First-principles data

## MgCdS₂ (magnesium cadmium sulfide) (P4̄m2, tetragonal)
GW (G0W0 from PBE) results
calculated band gap: 3.34 eV

## Li₃AlF₆ (lithium aluminum fluoride) (Pna2₁, orthorhombic)
r2SCAN results
calculated band gap: 9.29 eV

## intermetallic LuScBe₂Ga₂ (P3m1, trigonal)
r2SCAN results
calculated band gap: 0.00 eV

## InB7N8 (Cmm2)
PBE0@PBE results
calculated band gap: 4.71 eV

## M'-type YTaO₄, (0 1 0) facet, 10.8 Å thick layer
HSE06@PBE results
calculated band gap: 6.07 eV
experiment: YTaO4 (P2/c): optical gap = 5.1 eV (at an unstated temperature, from absorption and luminescence, on a powder)

## hexagonal close-packed Re, external pressure of 2.5 GPa
optB88-vdW results
calculated band gap: 0.00 eV
experiment: Re (P63/mmc) at ambient pressure: band gap = 0 eV (a metal, no gap)

## In₂GaN₃ (indium gallium nitride) (P3̄m1, trigonal)
BLYP results
calculated band gap: 0.00 eV

## BaSiSe3 (Cmc21)
HSE06 results
calculated band gap: 2.48 eV